First-principles data

compound & symmetry & method & result & experiment \\
\hline
Pd6Bi2Te & Immm & r²SCAN & states at the Fermi level 0.44 per eV per atom & - \\
NiAuSb2 & P-3m1 & r²SCAN & volume 20 Å³/atom & - \\
AgAsSe2 & R-3m & r2SCAN+rVV10 & volume 21 Å³/atom & volume 22.54 Å³/atom (diffraction) \\
HfPdAg & I4mm & r²SCAN & reflectance (450 nm) 41 %; reflectance (550 nm) 45 %; reflectance (633 nm) 41 %; reflectance (650 nm) 40 % & - \\